Simulation summary

Task: estimate the r2SCAN shifted to the HSE06 gap result for LuCu3S3 (space group R-3).
Answer: refractive index at 589 nm (across c) 3.01 and refractive index at 589 nm (along c) 3.18

Task: estimate the r2SCAN meta-GGA result for LaMgPdGa₂ (space group Imm2).
Answer: field gradient Vzz (La) 10.1 ×10²¹ V/m², field gradient's asymmetry (La) 0.39, quadrupole coupling size (La) 50.5 MHz, highest NQR line (La) 10.6 MHz, field gradient Vzz (Mg) 0.53 ×10²¹ V/m² and field gradient's asymmetry (Mg) 0.92

Q: What does r2SCAN meta-GGA give for a (001)-oriented surface of Li₄TeO₅ (space group P1̄)?
A: The surface ionization energy is 6.11 eV.

Task: estimate the r2SCAN + spin-orbit coupling result for holes in Bi2O2Se (space group I4/mmm) (remark: The undoped crystal's own electrons and holes change the coefficient by 10 μV/K or more up to 10¹⁸ per cm³ at 600 K and up to 10¹⁹ at 900 K, and the second set's often at heavier doping and lower temperature too. Those values, of which some even have their sign reversed, hang on the gap, and on giving electrons and holes the same relaxation time. r2SCAN usually makes a gap too narrow. HSE06 gives these bands a gap of 0.82 eV).
Answer: Seebeck coefficient at 900 K (doping 1e+18 per cm³) -115 μV/K, Seebeck coefficient at 900 K (doping 1e+19 per cm³) 331 μV/K, Seebeck coefficient at 900 K (doping 1e+20 per cm³) 389 μV/K and Seebeck coefficient at 900 K (doping 1e+21 per cm³) 207 μV/K

Q: What does PBEsol+DMFT give for Ca₂NiO₃F (space group P4/nmm)?
A: The largest lasting moment of a d shell in the paramagnet is 0.924 μB, the largest instantaneous moment of a d shell is 1.391 μB and the mass enhancement of the quasiparticles is 3.377.

Q: What does r2SCAN meta-GGA give for MnZrS₃ (space group P2₁/m)?
A: The rms displacement along one axis at 298 K (Mn) is 0.099 Å, the rms displacement along one axis at 298 K (Zr) is 0.071 Å and the rms displacement along one axis at 298 K (S) is 0.082 Å.

Q: What does DFT (PBEsol) give for CdO (space group Fm-3m) (+0.8% biaxial strain in the (001) plane) (remark: without LO-TO splitting)?
A: The highest zone-center phonon is 283 cm-1.
Experiment gives unstrained CdO (rocksalt, Fm-3m) a highest zone-centre phonon of 262 cm⁻¹ (infrared measurements).

Q: What does r2SCAN+rVV10 give for the (001) surface of Y5Te4Se (space group I4/m)?
A: The work function is 2.73 eV.

Task: estimate the r2SCAN+rVV10 with HSE06 band edges result for the cesium vacancy in C₆H₄CsNO₃ (space group P2₁/c) (in equilibrium with the phases into which the crystal would decompose) (remark: further charges may be stable).
Answer: formation energy with Fermi level at valence band top (charge 0) 2.49 eV and formation energy with Fermi level at valence band top (charge -1) 3.85 eV

Q: What does r2SCAN meta-GGA give for Fe₂CoIr₉ (space group P4/mmm)?
A: The states at the Fermi level is 0.80 per eV per atom.

Task: estimate the r2SCAN meta-GGA result for TbNiGe₃ (space group Cmmm).
Answer: mean Bader basin volume (Tb) 17.0 Å³, mean Bader basin volume (Ni) 14.0 Å³ and mean Bader basin volume (Ge) 19.4 Å³

Task: estimate the r2SCAN+U result for KNiO₂ (space group C2/m).
Answer: shear modulus 20 GPa and Young's modulus 51 GPa

Q: What does r2SCAN+U give for Mg3Fe4V6O24 (space group P-1) (remark: has imaginary modes; without LO-TO splitting)?
A: The highest zone-center phonon is 1001 cm-1.

Q: What does r2SCAN meta-GGA give for NiRhAl₂ (space group P4/mmm)?
A: The width of hyperbolic range is 0.00 eV and the mean interband ε2 from 800 to 2500 nm is 19.

Task: estimate the r2SCAN meta-GGA result for Ti₄Mo₃Ir (space group Pmmm).
Answer: mean Bader basin volume (Ti) 9.9 Å³, mean Bader basin volume (Mo) 20.2 Å³ and mean Bader basin volume (Ir) 22.9 Å³

Q: What does r2SCAN+rVV10 give for KTlCd₂Cl₆ (space group C2/c)?
A: The mean Bader basin volume (K) is 20.8 Å³, the mean Bader basin volume (Tl) is 28.2 Å³, the mean Bader basin volume (Cd) is 18.2 Å³ and the mean Bader basin volume (Cl) is 31.1 Å³.

Task: estimate the DFT-LDA result for Pb4SiGe5 (space group Cm).
Answer: formation energy 0.19 eV/atom

Q: What does r2SCAN meta-GGA give for a (105)-oriented surface of ScIr₂Si₂ (space group I4/mmm)?
A: The work function is 4.28 eV.

Task: estimate the r2SCAN meta-GGA result for Mg2SnS4 (space group Pnma) (at 300 K).
Answer: median free path (heat carriers) 32 nm, median speed (heat carriers) 2.7 km/s and median lifetime (heat carriers) 12 ps

Q: What does PET-OMat-S (machine-learned potential) give for Cu₂ScAlSe₄ (space group I4̄2m)?
A: The volume is 23.3 Å³/atom.

Q: What does r2SCAN meta-GGA give for Pr₅Tl₃ (space group I4/mcm)?
A: The resistivity times mean free path along worst axis is 56.9 ×10⁻¹⁶ Ω m² and the spin polarisation of current is -22 %.

Task: estimate the r2SCAN+rVV10 result for PS₂ (space group C2).
Answer: elastic constant (C44) 1.8 GPa, elastic constant (C55) 2.1 GPa, elastic constant (C66) 14.7 GPa, elastic constant (C15) 0.2 GPa, elastic constant (C25) 0.0 GPa and elastic constant (C35) 0.1 GPa

Q: What does HSE06 hybrid DFT give for NbWS₄ (space group P2/m) (remark: doubtful: it includes the strain energy of another functional's geometry)?
A: The formation energy is -0.79 eV/atom.

Task: estimate the HSE06 hybrid DFT result for ZnVO₃ (space group Cmcm).
Answer: theoretical least direct gap 4.03 eV

Task: estimate the r2SCAN+rVV10 result for Rb₂CaEuBi₂ (space group P4̄m2).
Answer: magnetic moment 0.00 μB/atom

Q: What does r2SCAN+U give for Ba4TiNb3O12 (space group Im-3m)?
A: The states at the Fermi level is 0.25 per eV per atom.

Task: estimate the r2SCAN+rVV10 with HSE06 band edges result for the silver vacancy in BaLaAgSe₂S (space group Cmcm) (in the growth that favours it most) (remark: further charges may be stable).
Answer: formation energy with Fermi level at valence band top (charge +1) 0.57 eV and formation energy with Fermi level at valence band top (charge -1) 1.42 eV

Task: estimate the r2SCAN meta-GGA result for the Mössbauer hyperfine parameters of 193Ir in Sc₅IrGa₂ (space group I4/mcm).
Answer: isomer shift against Ir metal (Ir) 1.90 mm/s

Task: estimate the r2SCAN meta-GGA result for Cs₂Ni₃S₄ (space group Fmmm).
Answer: energy above hull 0.0 meV/atom, cohesive energy 3.91 eV/atom and density 4.28 g/cm³

Task: estimate the r2SCAN meta-GGA result for Dy₂Mn₃Cu₉P₇ (space group P6̄).
Answer: reflectance (450 nm) 47 %, reflectance (550 nm) 50 %, reflectance (633 nm) 51 % and reflectance (650 nm) 51 %

Task: estimate the r2SCAN shifted to the HSE06 gap result for Np₂H₂TeS (space group P3̄m1).
Answer: theoretical onset above band gap 0.21 eV, onset of direct absorption at 10 per μm 1.77 eV, direct absorption at 589 nm 7.8 per μm and efficiency of an ideal solar cell 0.5 μm thick by direct absorption 27.2 %

Task: estimate the DFT-LDA result for half-Heusler CoNbSb (space group F4̄3m).
Answer: density of states within about 0.2 eV of the Fermi level 1.471 states/eV per atom and mean Fermi velocity 2.181 10⁵ m/s